Compound & Space group & Case & Functional & Remark & Result & experiment \\
\hline
Ba$_2$CaN$_2$ & I4/mmm & - & GGA-PBEsol & - & lowest q = 0 optical phonon frequency ν$_{opt}$ (minus sign if imaginary) -105.5 1/cm & - \\
AuGaPAs & P3m1 & - & SevenNet-0 (machine-learned potential) & doubtful: it relaxed to a cell whose proportions differ from the given one's by over 8% & lowest q = 0 optical phonon frequency ν$_{opt}$ (minus sign if imaginary) 50.05 1/cm & - \\
TaRuNiAl & P4mm & - & MACE-MPA-0 (machine-learned potential) & doubtful: it relaxed to a cell whose proportions differ from the given one's by over 8% & lowest q = 0 optical phonon frequency ν$_{opt}$ (minus sign if imaginary) 116.7 1/cm & - \\
RuRhAgCu & F-43m & - & GGA-PBEsol & - & lowest q = 0 optical phonon frequency ν$_{opt}$ (minus sign if imaginary) 133.5 1/cm & - \\
cubic barium fluoride & - & at p = 5 GPa & GGA-PBEsol & - & lowest q = 0 optical phonon frequency ν$_{opt}$ (minus sign if imaginary) 219.7 1/cm; direction-averaged lattice contribution to the thermal conductivity at 300 K 16.61 W/(m·K); isotopically pure lattice thermal conductivity κ$_{pure}$ at 300 K, averaged over x, y and z 16.70 W/(m·K) & BaF2 (Fm-3m) at ambient pressure: thermal conductivity 11.3 W/(m K) (single crystal, 303 K) \\
ZrN & P63/mmc & - & r²SCAN & - & lowest q = 0 optical phonon frequency ν$_{opt}$ (minus sign if imaginary) 174.4 1/cm; basal-plane ρ$_e$-ph at 300 K 34.61 μΩ·cm; c-axis resistivity due to electron-phonon scattering at 300 K 9.378 μΩ·cm; λ$_e$-ph 0.423; electronic mean free path at T = 300 K 8.091 nm & ZrN (Fm-3m): electron–phonon coupling constant 0.67; ZrN (fcc, Fm-3m): resistivity 21 μΩ cm \\
W$_4$Al$_2$CN & P-3m1 & - & GGA-PBEsol & - & lowest q = 0 optical phonon frequency ν$_{opt}$ (minus sign if imaginary) 30.36 1/cm & - \\
TaMo$_2$CN$_2$ & P3m1 & - & GGA-PBEsol & - & lowest q = 0 optical phonon frequency ν$_{opt}$ (minus sign if imaginary) 148.3 1/cm; basal-plane ρ$_e$-ph at 300 K 27.32 μΩ·cm; c-axis resistivity due to electron-phonon scattering at 300 K 35.80 μΩ·cm; λ$_e$-ph 0.579; electronic mean free path at T = 300 K 5.625 nm & - \\
Hf2TiC3 & P-3m1 & - & PET-OMAD-S (machine-learned potential) & - & lowest q = 0 optical phonon frequency ν$_{opt}$ (minus sign if imaginary) 115.5 1/cm & - \\
hcp rhenium & P6$_3$/mmc & (10-10) biaxial strain, ε$_∥$ = +3%, ε$_⊥$ = 0 & PET-MAD-S 1.6 (machine-learned potential) & - & lowest q = 0 optical phonon frequency ν$_{opt}$ (minus sign if imaginary) 91.29 1/cm & - \\
cubic strontium fluoride & - & under biaxial strain of -0.75% in the (110) plane & GGA-PBEsol & - & lowest q = 0 optical phonon frequency ν$_{opt}$ (minus sign if imaginary) 216.9 1/cm; direction-averaged lattice contribution to the thermal conductivity at 300 K 9.538 W/(m·K); isotopically pure lattice thermal conductivity κ$_{pure}$ at 300 K, averaged over x, y and z 9.553 W/(m·K) & unstrained SrF2 (Fm-3m): thermal conductivity 9.3 W/(m K) (300 K) \\
α-boron & - & - & GGA-PBEsol & - & lowest q = 0 optical phonon frequency ν$_{opt}$ (minus sign if imaginary) 488.7 1/cm; direction-averaged lattice contribution to the thermal conductivity at 300 K 113.7 W/(m·K); lattice thermal conductivity κ$_⊥$ (normal to c) at 300 K 86.79 W/(m·K); κ$_L$ along the c axis at 300 K 167.6 W/(m·K); isotopically pure lattice thermal conductivity κ$_{pure}$ at 300 K, averaged over x, y and z 132.7 W/(m·K) & B (phase not stated): thermal conductivity 27 W/(m K) (near room temperature), thermal conductivity 27.6 W/(m K) (300 K); B (β-rhombohedral, R-3m): thermal conductivity 27.4 W/(m K) (298 K) \\
Zr2Mo2CN & I-4m2 & - & GGA-PBEsol & - & lowest q = 0 optical phonon frequency ν$_{opt}$ (minus sign if imaginary) 127.8 1/cm & - \\
rock-salt TiN & Fm-3m & -3.6% uniaxial strain along [110], other dimensions held & GGA-PBEsol & - & lowest q = 0 optical phonon frequency ν$_{opt}$ (minus sign if imaginary) 536.3 1/cm; λ$_e$-ph 0.628; electronic mean free path at T = 300 K 5.043 nm & - \\
Mo$_2$ZrCN$_2$ & P3m1 & - & PET-OMat-S (machine-learned potential) & - & lowest q = 0 optical phonon frequency ν$_{opt}$ (minus sign if imaginary) 81.57 1/cm & - \\
SrMg$_2$Sb$_2$ & P-3m1 & fixed SrMg$_2$Bi$_2$ cell & GGA-PBEsol & - & lowest q = 0 optical phonon frequency ν$_{opt}$ (minus sign if imaginary) 69.78 1/cm; mean clamped-ion dielectric constant 10.29; zero-frequency electronic refractive index (directional average) 3.208 & - \\
HfTiN & Cmmm & - & GGA-PBEsol & - & lowest q = 0 optical phonon frequency ν$_{opt}$ (minus sign if imaginary) 56.70 1/cm & - \\
GaB$_2$P$_3$ & P3m1 & - & DFT-LDA & - & lowest q = 0 optical phonon frequency ν$_{opt}$ (minus sign if imaginary) 106.0 1/cm & - \\
ordered Sc$_{0.5}$In$_{0.25}$Al$_{0.25}$N & R3m & - & GGA-PBEsol & - & lowest q = 0 optical phonon frequency ν$_{opt}$ (minus sign if imaginary) 112.0 1/cm; mean clamped-ion dielectric constant 9.081; zero-frequency electronic refractive index (directional average) 3.014 & - \\
ordered Al$_{0.5}$In$_{0.5}$N & R-3m & - & GGA-PBEsol & - & lowest q = 0 optical phonon frequency ν$_{opt}$ (minus sign if imaginary) 109.2 1/cm; direction-averaged lattice contribution to the thermal conductivity at 300 K 8.236 W/(m·K); lattice thermal conductivity κ$_⊥$ (normal to c) at 300 K 8.890 W/(m·K); κ$_L$ along the c axis at 300 K 6.928 W/(m·K); isotopically pure lattice thermal conductivity κ$_{pure}$ at 300 K, averaged over x, y and z 8.243 W/(m·K) & - \\
SrHfSb$_2$Te$_2$ & P4mm & - & GGA-PBEsol & - & lowest q = 0 optical phonon frequency ν$_{opt}$ (minus sign if imaginary) 51.16 1/cm & - \\
B6O & R-3m & -1% biaxial strain in the (0001) plane & GGA-PBEsol & - & lowest q = 0 optical phonon frequency ν$_{opt}$ (minus sign if imaginary) 371.9 1/cm; direction-averaged lattice contribution to the thermal conductivity at 300 K 260.6 W/(m·K); lattice thermal conductivity κ$_⊥$ (normal to c) at 300 K 289.8 W/(m·K); κ$_L$ along the c axis at 300 K 202.2 W/(m·K); isotopically pure lattice thermal conductivity κ$_{pure}$ at 300 K, averaged over x, y and z 299.4 W/(m·K) & - \\
B2 cobalt aluminide & - & ε_[110] = +1.5%, uniaxial & r²SCAN & - & lowest q = 0 optical phonon frequency ν$_{opt}$ (minus sign if imaginary) 330.8 1/cm & - \\
Na$_2$PtO$_2$ & Immm & ε_[001] = +1.5%, uniaxial & GGA-PBE & - & lowest q = 0 optical phonon frequency ν$_{opt}$ (minus sign if imaginary) 113.6 1/cm; mean clamped-ion dielectric constant 4.422; zero-frequency electronic refractive index (directional average) 2.103 & - \\
TiWCuNi & F-43m & - & EAM (force field) & - & lowest q = 0 optical phonon frequency ν$_{opt}$ (minus sign if imaginary) 192.1 1/cm & - \\
TaNi$_2$ & I4/mmm & - & GGA-PBE & - & lowest q = 0 optical phonon frequency ν$_{opt}$ (minus sign if imaginary) 170.3 1/cm & - \\
MoTe$_2$ (molybdenum ditelluride) & - & free-standing 2D crystal, +0.5% in-plane biaxial strain & GGA-PBE & - & lowest q = 0 optical phonon frequency ν$_{opt}$ (minus sign if imaginary) 113.0 1/cm & - \\
Cu2O & Pn-3m & - & PBE+D3(BJ) & - & lowest q = 0 optical phonon frequency ν$_{opt}$ (minus sign if imaginary) 64.05 1/cm & - \\
TaWMoRu & F-43m & - & MACE-MPA-0 (machine-learned potential) & - & lowest q = 0 optical phonon frequency ν$_{opt}$ (minus sign if imaginary) 125.2 1/cm & - \\
AlAs (aluminum arsenide) & - & under biaxial strain of -1% in the (111) plane & GGA-PBEsol & - & lowest q = 0 optical phonon frequency ν$_{opt}$ (minus sign if imaginary) 357.6 1/cm; direction-averaged lattice contribution to the thermal conductivity at 300 K 74.30 W/(m·K); lattice thermal conductivity κ$_⊥$ (normal to c) at 300 K 73.37 W/(m·K); κ$_L$ along the c axis at 300 K 76.16 W/(m·K); isotopically pure lattice thermal conductivity κ$_{pure}$ at 300 K, averaged over x, y and z 74.30 W/(m·K) & unstrained AlAs (F-43m): thermal conductivity 0.91 W/(cm K); unstrained AlAs (zincblende, F-43m): thermal conductivity 0.8 W/(cm K), or 80 W/(m K) \\
ordered Mg$_{0.5}$Zn$_{0.5}$Se & R3m & - & GGA-PBE & - & lowest q = 0 optical phonon frequency ν$_{opt}$ (minus sign if imaginary) 53.81 1/cm & - \\
Ni$_3$Y$_2$S$_2$ & R-3m & - & GGA-PBEsol & - & lowest q = 0 optical phonon frequency ν$_{opt}$ (minus sign if imaginary) -48.40 1/cm & - \\